Ti4GaCN2 (P63/mmc) was studied in r²SCAN, where its orbital-resolved DOS at EF for Ti 3d (eV⁻¹ per Ti atom) equals 0.85, its orbital-resolved DOS at EF for Ga 4s (eV⁻¹ per Ga atom) equals 0.007, its orbital-resolved DOS at EF for Ga 4p (eV⁻¹ per Ga atom) equals 0.084, its orbital-resolved DOS at EF for C 2p (eV⁻¹ per C atom) equals 0.20 and its orbital-resolved DOS at EF for N 2p (eV⁻¹ per N atom) equals 0.090.
Within r²SCAN, against HSE06's band edges, substitutional Rh on the Sn site (Rh_Sn) in SnCa2O4 (Pbam, no. 55) is found to have a donor ionisation energy (EC − ED) of 2.65 eV, an acceptor ionization energy ΔEA from the valence band edge of 2.84 eV and an ionisation energy of the defect's deepest level with respect to the closer band edge of 1.85 eV.
smithsonite (ZnCO3) (R-3c, no. 167) (3 GPa) was studied in PBEsol, where its V/N equals 9.1 Å³/atom. In experiments on ZnCO3 (R-3c) at ambient pressure, the volume is 9.39 Å³/atom (diffraction).
Within r²SCAN, NaAlCr2O8 (C2/m) is found to have an average Bader volume of Na of 8.7 Å3, an average Bader volume of Al of 3.2 Å3, an average Bader volume of Cr of 7.2 Å3 and an average Bader volume of O of 15.8 Å3.
MnRb2O3 (Cmcm, no. 63) was studied in HSE06, where its computed band gap equals 2.79 eV.
Within HSE06, CdTeF6 (R-3, no. 148) is found to have a computed band gap of 4.55 eV.
Within BEEF-vdW, InAuCuZr3 (Pmma, no. 51) (2:2 superlattice) is found to have an enthalpy of formation of -0.27 eV per atom.
Within PBEsol, Ni4PdSr (P-6m2, no. 187) is found to have a wavenumber of the lowest-lying optical phonon at the Brillouin zone centre (negative if imaginary) of 81.68 cm^-1.
Within r²SCAN, LaYO2CN2 (P3m1, no. 156) is found to have a highest longitudinal-optic (LO) polar mode frequency of 2206 cm^-1.
S substituting for Se (site 2 of 3) in Ta2PdSe6 (C2/m) (1 in 18) was studied in HSE06+D3(BJ), where its substitutional energy equals -0.42 eV.
Rh3Cr (P-6m2, no. 187) was studied in r²SCAN, where its bulk modulus B equals 224 GPa.
Within r²SCAN, largely disordered RuTl in contact with alumina, with 7 interfacial O atoms per nm² (remark: a learned potential made the glass) is found to have a Φm,vac (separated metal slab) of 3.952 eV.
Within r²SCAN+rVV10, BiSnRb2 (Pbcm, no. 57) is found to have an average Bader volume of Rb of 31.1 Å3, an average Bader volume of Sn of 42.9 Å3 and an average Bader volume of Bi of 54.0 Å3.
Within r²SCAN with HSE06 band edges, HfAl3 on CdTe(001) (remark: this method failed its lab check) is found to have an n-type barrier height of -0.23 eV and a p-type barrier height of 1.47 eV.
AlFe8Ta3 (P3m1, no. 156) was studied in r²SCAN, where its magnetization M equals 1.31 μ_B/atom.
HfPdSi (Pnma) was studied in HSE06 with spin–orbit coupling, where its a-axis Seebeck coefficient αa (undoped, T = 300 K) equals 22 uV/K, its a-axis Seebeck coefficient αa (undoped, T = 600 K) equals 38 uV/K, its a-axis Seebeck coefficient αa (undoped, T = 900 K) equals 37 uV/K, its intrinsic Sbb(300 K) equals -16 uV/K, its intrinsic Sbb(600 K) equals -28 uV/K and its intrinsic Sbb(900 K) equals -30 uV/K.
Within r²SCAN, YSc5Mg6 (Immm) is found to have a 11 component of the elastic stiffness tensor in Voigt notation of 110 GPa, a 12 component of the elastic stiffness tensor in Voigt notation of 41.7 GPa, a 13 component of the elastic stiffness tensor in Voigt notation of -0.1 GPa, a 22 component of the elastic stiffness tensor in Voigt notation of 66.2 GPa, a 23 component of the elastic stiffness tensor in Voigt notation of 42.0 GPa and a 33 component of the elastic stiffness tensor in Voigt notation of 109 GPa.
NaCuCdS2 (P3m1) was studied in HSE06, where its computed minimum vertical gap between the valence and conduction bands equals 1.23 eV and its computed Eg (with SOC) equals 1.18 eV.
Within r²SCAN, BeNa2PH (P2_1/m, no. 11) is found to have an electron band mass of 0.49 m_e.
Within PET-OMat-S (machine-learned potential), Mg2MnAs2O8 (P-1) (remark: without LO-TO splitting) is found to have a highest phonon wavenumber at q = 0 (without LO–TO splitting) of 826 cm^-1.
Si2CGe (P3m1, no. 156) (biaxial ε∥ = +2.4%, (0001) plane) was studied in r²SCAN+SOC, where its V/N equals 15.8 Å³/atom.
Within r²SCAN+U, ZnFeO5P (Cc, no. 9) is found to have an energy above the convex hull of 38 meV atom⁻¹ and a ρ of 4.17 g/cm3.
Within r²SCAN+U, V2CoO6 (Amm2, no. 38) is found to have a b-axis hole effective mass of 2.3 m_e, a hole effective mass along the c axis of 3.7 m_e and a mh* (∥ a) of 5.4 m_e.
Within r²SCAN, RbAsClF3 (P-1) is found to have an energy above the convex hull of 0.0 meV atom⁻¹, a cohesive energy per atom of 3.56 eV per atom and a ρ of 3.39 g/cm3.
Ta2NiO6 (Pbcn, no. 60) was studied in r²SCAN+U, where its Pugh's ductility index (B/G) equals 2.06, its speed of sound (longitudinal) equals 5.78 km/s, its transverse wave speed cT equals 3.14 km/s, its mean acoustic wave velocity equals 3.50 km/s, its Debye temperature TD equals 466 K and its κ_min equals 1.3 W/m·K.
Within r²SCAN with spin–orbit coupling, electrons in Rb2TiF6 (P63mc) (remark: The electrons are so heavy that they may hop rather than move in bands, which the calculation assumes) is found to have a thermopower S with 1e+18 carriers/cm³ at 300 K of -898 uV/K, a thermopower S with 1e+19 carriers/cm³ at 300 K of -699 uV/K, a thermopower S with 1e+20 carriers/cm³ at 300 K of -501 uV/K and a thermopower S with 1e+21 carriers/cm³ at 300 K of -301 uV/K.
Al on Ca's site in CaAlTaO5 (C2/c) was studied in r²SCAN with HSE06 band edges, where its (1+/0) charge transition level above the VBM equals 4.54 eV, its (1+/0) charge transition level below the CBM equals 1.01 eV, its (0/1-) charge transition level above the VBM equals 4.57 eV and its (0/1-) charge transition level below the CBM equals 0.98 eV.
skutterudite Ir2Sn3Se3 was studied in r²SCAN, where its Sn RMS displacement per axis at 298 K equals 0.076 angstrom, its Ir RMS displacement per axis at 298 K equals 0.060 angstrom and its Se RMS displacement per axis at 298 K equals 0.071 angstrom.
Within r²SCAN+rVV10, C24H46Cl2P2Pt (P-1, no. 2) is found to have an energy above the convex hull of 54 meV atom⁻¹, a cohesive energy per atom of 4.31 eV per atom, a ρ of 1.77 g/cm3 and an E_form (SOC) of -0.199 eV per atom.
Within r²SCAN shifted to the HSE06 gap, Y12Ge5S28 (P1, no. 1) is found to have a refractive index n (λ → ∞) of 2.58, a high-frequency dielectric constant of 6.68, an optical constant n at 589 nm of 2.81, a long-wavelength birefringence of 0.030, a birefringence (λ = 589 nm) of 0.047 and a direct absorption edge (α = 1 μm⁻¹) of 2.13 eV.
Pm-3m VRh3(100) on Pnnm RuAs2(101), fit 2 was studied in r²SCAN+rVV10 with HSE06 band edges (remark: this method failed a lab check: a barrier's change between two metals on one substrate), where its n-type barrier height equals 0.337 eV and its p-type barrier height equals 0.661 eV.
Within PET-OMAD-S (machine-learned potential), IrB2 (Pmmn, no. 59) is found to have a bulk modulus B of 292 GPa.